Calculated properties

| crystal | symmetry | functional | result | experiment |
|---|---|---|---|---|
| La3YAl8 | R3m | r2SCAN | unscreened Drude plasma energy 3.03 eV; unscreened plasma energy (minimum over polarisation directions) 2.93 eV; ħω of the lowest plasmon 13.32 eV; localized surface plasmon resonance quality factor −ε_1/ε_2 at 633 nm 0.08; solar absorptivity of the opaque material 37 %; VLT (10 nm film) 17 % | - |
| α-Co | P6_3/mmc | r2SCAN | unscreened Drude plasma energy 7.16 eV; unscreened plasma energy (minimum over polarisation directions) 6.95 eV; ħω of the lowest plasmon 6.62 eV; localized surface plasmon resonance quality factor −ε_1/ε_2 at 633 nm 0.10; solar absorptivity of the opaque material 31 %; VLT (10 nm film) 11 % | plasma energy 3.97 eV (Drude fit by eye to infrared optical constants) |
| CrMn3 | P-4m2 | r2SCAN | unscreened Drude plasma energy 2.71 eV; unscreened plasma energy (minimum over polarisation directions) 2.62 eV; ħω of the lowest plasmon 12.21 eV; solar absorptivity of the opaque material 47 %; VLT (10 nm film) 24 %; spectral width of the hyperbolic regime 0.00 eV | - |
| BaPt2GaSi | P4/nmm | r2SCAN | unscreened Drude plasma energy 4.36 eV; unscreened plasma energy (minimum over polarisation directions) 2.95 eV; ħω of the lowest plasmon 12.54 eV; localized surface plasmon resonance quality factor −ε_1/ε_2 at 633 nm 0.37; solar absorptivity of the opaque material 37 %; VLT (10 nm film) 33 % | - |
| Zr5Sn | Cmmm | r2SCAN | unscreened Drude plasma energy 2.98 eV; unscreened plasma energy (minimum over polarisation directions) 2.57 eV; ħω of the lowest plasmon 16.33 eV; solar absorptivity of the opaque material 39 %; VLT (10 nm film) 22 %; spectral width of the hyperbolic regime 0.00 eV | - |
| Pd7Cu2Zn2 | C2/m | r2SCAN | unscreened Drude plasma energy 3.75 eV; unscreened plasma energy (minimum over polarisation directions) 3.47 eV; localized surface plasmon resonance quality factor −ε_1/ε_2 at 633 nm 0.23; solar absorptivity of the opaque material 37 %; VLT (10 nm film) 22 %; spectral width of the hyperbolic regime 0.00 eV | - |
| inverse Heusler Mn2NiGa | F-43m | r2SCAN | unscreened Drude plasma energy 4.26 eV; ħω of the lowest plasmon 15.09 eV; solar absorptivity of the opaque material 48 %; VLT (10 nm film) 31 %; avg. Im ε_inter for λ from 800 to 2500 nm 26 | - |
| Y6P2Se3S | C2/m | r2SCAN | unscreened Drude plasma energy 3.79 eV; unscreened plasma energy (minimum over polarisation directions) 3.08 eV; ħω of the lowest plasmon 2.13 eV; energy width of the transparent range above the plasmon 0.00 eV; localized surface plasmon resonance quality factor −ε_1/ε_2 at 633 nm 0.59; solar absorptivity of the opaque material 48 % | - |
| MoNiP | P-62m | r2SCAN | unscreened Drude plasma energy 2.63 eV; ħω of the lowest plasmon 23.77 eV; solar absorptivity of the opaque material 46 %; VLT (10 nm film) 22 %; spectral width of the hyperbolic regime 0.00 eV; avg. Im ε_inter for λ from 800 to 2500 nm 37 | - |
| Nb2WCr | P4/mmm | r2SCAN | unscreened Drude plasma energy 6.43 eV; unscreened plasma energy (minimum over polarisation directions) 6.31 eV; ħω of the lowest plasmon 13.67 eV; solar absorptivity of the opaque material 36 %; VLT (10 nm film) 18 %; spectral width of the hyperbolic regime 0.00 eV | - |
| Ca5Bi3O | I4/mcm | r2SCAN+rVV10 | unscreened Drude plasma energy 2.24 eV; unscreened plasma energy (minimum over polarisation directions) 0.30 eV; ħω of the lowest plasmon 0.86 eV; energy width of the transparent range above the plasmon 0.00 eV; solar absorptivity of the opaque material 66 %; VLT (10 nm film) 54 % | - |
| Y5IrAu4 | P4/mmm | r2SCAN | unscreened Drude plasma energy 4.98 eV; unscreened plasma energy (minimum over polarisation directions) 4.21 eV; ħω of the lowest plasmon 11.43 eV; localized surface plasmon resonance quality factor −ε_1/ε_2 at 633 nm 0.44; solar absorptivity of the opaque material 38 %; VLT (10 nm film) 52 % | - |
| Y4Sb3S | Cmmm | r2SCAN+rVV10 | unscreened Drude plasma energy 3.59 eV; unscreened plasma energy (minimum over polarisation directions) 3.52 eV; ħω of the lowest plasmon 0.94 eV; energy width of the transparent range above the plasmon 0.00 eV; solar absorptivity of the opaque material 63 %; VLT (10 nm film) 41 % | - |
| TaPd3Zn2 | P4/mmm | r2SCAN | unscreened Drude plasma energy 5.51 eV; unscreened plasma energy (minimum over polarisation directions) 5.45 eV; ħω of the lowest plasmon 12.26 eV; localized surface plasmon resonance quality factor −ε_1/ε_2 at 633 nm 0.41; solar absorptivity of the opaque material 36 %; VLT (10 nm film) 29 % | - |
| Ca2Ni3RhGe4 | P-4m2 | r2SCAN | unscreened Drude plasma energy 4.31 eV; unscreened plasma energy (minimum over polarisation directions) 2.90 eV; ħω of the lowest plasmon 15.80 eV; localized surface plasmon resonance quality factor −ε_1/ε_2 at 633 nm 0.56; solar absorptivity of the opaque material 37 %; VLT (10 nm film) 36 % | - |
| Ni4SiB | Pnma | r2SCAN | unscreened Drude plasma energy 3.96 eV; unscreened plasma energy (minimum over polarisation directions) 3.22 eV; ħω of the lowest plasmon 16.82 eV; solar absorptivity of the opaque material 45 %; VLT (10 nm film) 26 %; spectral width of the hyperbolic regime 0.00 eV | - |
| Pd2Pt5Zn2 | C2/m | r2SCAN | unscreened Drude plasma energy 3.89 eV; unscreened plasma energy (minimum over polarisation directions) 3.38 eV; localized surface plasmon resonance quality factor −ε_1/ε_2 at 633 nm 0.64; solar absorptivity of the opaque material 29 %; VLT (10 nm film) 19 %; spectral width of the hyperbolic regime 0.00 eV | - |
| Ca5Bi3O12 | P-62m | r2SCAN | unscreened Drude plasma energy 1.86 eV; unscreened plasma energy (minimum over polarisation directions) 1.41 eV; ħω of the lowest plasmon 1.17 eV; interband transition threshold 2.86 eV; energy width of the transparent range above the plasmon 1.69 eV; solar absorptivity of the opaque material 83 % | - |
| BaCaNi4Si2 | P-6m2 | r2SCAN | unscreened Drude plasma energy 5.14 eV; unscreened plasma energy (minimum over polarisation directions) 0.76 eV; ħω of the lowest plasmon 11.72 eV; localized surface plasmon resonance quality factor −ε_1/ε_2 at 633 nm 0.26; solar absorptivity of the opaque material 42 %; VLT (10 nm film) 38 % | - |
| Ru3Rh | P6_3/mmc | r2SCAN | unscreened Drude plasma energy 7.59 eV; unscreened plasma energy (minimum over polarisation directions) 7.31 eV; ħω of the lowest plasmon 10.41 eV; localized surface plasmon resonance quality factor −ε_1/ε_2 at 633 nm 0.00; solar absorptivity of the opaque material 26 %; VLT (10 nm film) 6 % | - |
| Ga | Cmcm | r2SCAN | unscreened Drude plasma energy 10.68 eV; unscreened plasma energy (minimum over polarisation directions) 9.67 eV; ħω of the lowest plasmon 13.76 eV; localized surface plasmon resonance quality factor −ε_1/ε_2 at 633 nm 0.73; solar absorptivity of the opaque material 16 %; VLT (10 nm film) 7 % | - |
| Y3PdAu2 | P4/mmm | r2SCAN | unscreened Drude plasma energy 5.38 eV; unscreened plasma energy (minimum over polarisation directions) 5.06 eV; ħω of the lowest plasmon 11.76 eV; localized surface plasmon resonance quality factor −ε_1/ε_2 at 633 nm 1.0; solar absorptivity of the opaque material 37 %; VLT (10 nm film) 61 % | - |
| Pd6Au2Zn | C2/m | r2SCAN | unscreened Drude plasma energy 4.39 eV; unscreened plasma energy (minimum over polarisation directions) 3.90 eV; localized surface plasmon resonance quality factor −ε_1/ε_2 at 633 nm 0.54; solar absorptivity of the opaque material 33 %; VLT (10 nm film) 25 %; spectral width of the hyperbolic regime 0.00 eV | - |
| CaIrIn | P-62m | r2SCAN | unscreened Drude plasma energy 3.75 eV; unscreened plasma energy (minimum over polarisation directions) 3.42 eV; ħω of the lowest plasmon 5.01 eV; localized surface plasmon resonance quality factor −ε_1/ε_2 at 633 nm 0.08; solar absorptivity of the opaque material 39 %; VLT (10 nm film) 20 % | - |
| Sc3MoC3 | Cmcm | r2SCAN | unscreened Drude plasma energy 2.47 eV; unscreened plasma energy (minimum over polarisation directions) 1.99 eV; ħω of the lowest plasmon 18.03 eV; solar absorptivity of the opaque material 54 %; VLT (10 nm film) 36 %; spectral width of the hyperbolic regime 0.00 eV | - |
| La4NiPd3 | Pmm2 | r2SCAN | unscreened Drude plasma energy 4.45 eV; unscreened plasma energy (minimum over polarisation directions) 3.72 eV; ħω of the lowest plasmon 10.85 eV; localized surface plasmon resonance quality factor −ε_1/ε_2 at 633 nm 0.10; solar absorptivity of the opaque material 44 %; VLT (10 nm film) 29 % | - |
| Ca3Pd4Ge4 | Immm | r2SCAN | unscreened Drude plasma energy 4.29 eV; unscreened plasma energy (minimum over polarisation directions) 3.12 eV; ħω of the lowest plasmon 14.05 eV; localized surface plasmon resonance quality factor −ε_1/ε_2 at 633 nm 0.76; solar absorptivity of the opaque material 39 % | - |
| PtBeSi | Pnma | r2SCAN | unscreened Drude plasma energy 2.94 eV; unscreened plasma energy (minimum over polarisation directions) 2.33 eV; ħω of the lowest plasmon 20.78 eV; solar absorptivity of the opaque material 52 %; VLT (10 nm film) 22 %; spectral width of the hyperbolic regime 0.03 eV | - |
| Ag3Ga4 | C2/m | r2SCAN | unscreened Drude plasma energy 6.11 eV; unscreened plasma energy (minimum over polarisation directions) 5.78 eV; ħω of the lowest plasmon 11.95 eV; localized surface plasmon resonance quality factor −ε_1/ε_2 at 633 nm 0.70; solar absorptivity of the opaque material 23 %; VLT (10 nm film) 13 % | - |
| Hf2NiAs2 | P63/mmc | r2SCAN | unscreened Drude plasma energy 2.41 eV; ħω of the lowest plasmon 19.71 eV; solar absorptivity of the opaque material 45 %; VLT (10 nm film) 23 %; spectral width of the hyperbolic regime 0.00 eV; avg. Im ε_inter for λ from 800 to 2500 nm 38 | - |
| gamma-CuTi-type ZrAg | - | r2SCAN | unscreened Drude plasma energy 4.18 eV; unscreened plasma energy (minimum over polarisation directions) 3.76 eV; ħω of the lowest plasmon 11.31 eV; localized surface plasmon resonance quality factor −ε_1/ε_2 at 633 nm 0.17; solar absorptivity of the opaque material 39 %; VLT (10 nm film) 18 % | - |
| ScAuAl2 | Cmcm | r2SCAN | unscreened Drude plasma energy 3.62 eV; unscreened plasma energy (minimum over polarisation directions) 3.39 eV; ħω of the lowest plasmon 14.43 eV; solar absorptivity of the opaque material 44 %; VLT (10 nm film) 19 %; spectral width of the hyperbolic regime 0.00 eV | - |